Calculated properties

NaGa$_2$H$_7$ (C2) by DFT-r2SCAN => E$_{form}$ -0.05 eV per atom
rock salt zirconium(III) nitride by PBE+SOC => density of electronic states g(E) within roughly 0.4 eV on either side of the Fermi level 0.322 states/eV per atom
NaGaSi (P4/nmm) by PBEsol with the coupling to phonons => linear specific heat coefficient 1.92 mJ/(mol K²)
K2NiF4-type rubidium tetrafluorozincate by r2SCAN+rVV10 => E$_{form}$ -2.90 eV per atom
Lu2O3 (Pmma) by DFT-PBE => theoretical direct gap E$_g$^dir 2.48 eV; vs lab value: Lu2O3 (Ia-3): band gap = 5.5 eV (optical edge)
Li$_2$AlON (P6$_3$mc) by DFT-r2SCAN => ε$_∞$ (r2SCAN) 3.48
LiInS2 (R-3m) by DFT-r2SCAN (remark: the crystal is unstable) => negative of the reaction energy for O$_2$ uptake 4.76 eV per molecule
KIrCd$_3$ (Pm$\bar{3}$m) by DFT-r2SCAN => E$_{form}$ -0.04 eV per atom
NaCu$_6$As$_3$ (Cm) by DFT-r2SCAN => magnetic moment 0.00 μB per atom
GaAl$_2$P$_2$As (I$\bar{4}$m2) by GW (G0W0@PBEsol) => theoretical E$_g$ 2.09 eV
LaScAl$_2$O$_6$ (R32) by DFT-PBE => E$_{form}$ -3.16 eV per atom
Hg4AsI5 (Cmce) by r2SCAN+rVV10 => magnetic moment 0.00 μB per atom
NiBeSi (F$\bar{4}$3m) by DFT-r2SCAN => mean atomic volume 11.8 Å3/atom
Y$_2$Sc$_3$Cu$_5$Ge$_5$ (R3m) by DFT-r2SCAN => decomposition energy ΔE$_d$ (compound minus competing phases) 34 meV/atom, E$_{coh}$ 4.64 eV per atom
NaSr$_2$As$_2$H (P3m1) by DFT-r2SCAN => E$_{form}$ -0.85 eV per atom
Cr$_2$S$_2$Cl (Pnma) by DFT-r2SCAN => ρ 3.60 g/cm³, decomposition energy ΔE$_d$ (compound minus competing phases) 56 meV/atom, E$_{coh}$ 3.91 eV per atom, DOS(E$_F$) 0.34 per eV per atom
Ba$_3$ZrTi$_2$O$_9$ (P$\bar{3}$m1) by a learned potential, harmonic, on a structure that the potential relaxed and DFT didn't => lowest Γ-point optical phonon frequency from a machine-learned potential (negative if imaginary) -145 cm^-1, highest Γ-point phonon frequency without LO-TO splitting (machine-learning potential) 798 cm^-1, phonon ω$_{min}$ over cell-doubling q (ML potential, < 0 if imaginary) -107 cm^-1, largest imaginary phonon frequency from a machine-learning potential (given as negative, 0 if none) -145 cm^-1, highest phonon frequency from a machine-learned interatomic potential 801 cm^-1
ReCoB (Pnma) by DFT-PBE => magnetic moment 0.00 μB per atom
Cd$_2$SCl$_2$ (P$\bar{3}$m1) by r2SCAN+rVV10 => magnetic moment 0.00 μB per atom
CaAs2O6 (P-31m) by DFT-HSE06 => theoretical E$_g$ 5.78 eV
Li$_3$TaS$_4$ (Pmmm) by DFT-PBE => ρ 3.87 g/cm³, decomposition energy ΔE$_d$ (compound minus competing phases) 120 meV/atom, E$_{coh}$ 4.23 eV per atom, DOS(E$_F$) 0.28 per eV per atom
Cd$_2$Pt$_3$O$_8$ (P6$_3$mc), temperature: 300 by Boltzmann equation in PET-MAD, on a structure that the potential relaxed and DFT didn't => κ$_C$/(κ$_P$ + κ$_C$) at 300 K (phonon BTE, ML potential) 4 %, relative weight of the four-phonon channel in the scattering of phonons that carry heat, from MLIP-based Boltzmann transport at 300 K 5 %, phonon MFP at 50% of cumulative κ$_L$ at 300 K from the Boltzmann transport equation with an MLIP 42.4 nm
LiMn$_2$F$_5$ (Cmcm) by PBEsol+DMFT at 600 K => share of the density of states projected onto magnetic ions at the poorer gap edge in dynamical mean-field theory (0 if there is no gap or a wide band sets it) 0.0 %, DMFT average long-lived local moment per Mn atom 4.9 Bohr magnetons
NaScV3O5 (Pmc21) by r2SCAN+U => mean atomic volume 10.8 Å3/atom
RbGdCl$_4$ (P2/c) by r2SCAN+rVV10 => E$_{form}$ -2.55 eV per atom
In (Im-3m), (110) surface, 13.5 Å film by PBE+D3 => density of electronic states g(E) within roughly 0.2 eV on either side of the Fermi level 0.529 states/eV per atom
ZnSnO2 (P4mm), at 3 GPa by HSE06@PBE => theoretical E$_g$ 1.73 eV
LiPdPtBe (F-43m) by phonons alone in r2SCAN, at 300 K => electron mean free path λ at 300 K (r2SCAN) 33.9 nm
ordered Hf$_{0.25}$Ti$_{0.75}$O$_2$ (C2/m), neutral O-site vacancy (V$_{O}$) (site 3 of 3), cell size N$_{atoms}$ = 36 by DFT-PBEsol (remark: doubtful: the moment doesn't fit the electron count, so bands are partly filled on this k-mesh) => M$_{tot}$ per cell 1.817 Bohr magnetons, largest single-site spin moment (m$_{max}$) 0.236 Bohr magnetons
LiSc(CN$_2$)$_2$ (C2/m) by r2SCAN+D4 => ρ 2.45 g/cm³, decomposition energy ΔE$_d$ (compound minus competing phases) -21 meV/atom
SrSnN$_2$ (I$\bar{4}$2d) by r2SCAN+rVV10 => electron effective mass for density of states calculations 0.26 mₑ, minimum directional electron effective mass 0.22 mₑ, electron effective mass in the heaviest direction 0.29 mₑ, CB to CB+1 separation ΔE at the CBM k-point 2.59 eV, hole density-of-states effective mass 1.29 mₑ, hole effective mass in the lightest direction 0.41 mₑ
BiMgI2 (R-3m) by DFT-HSE06 => theoretical E$_g$ 1.03 eV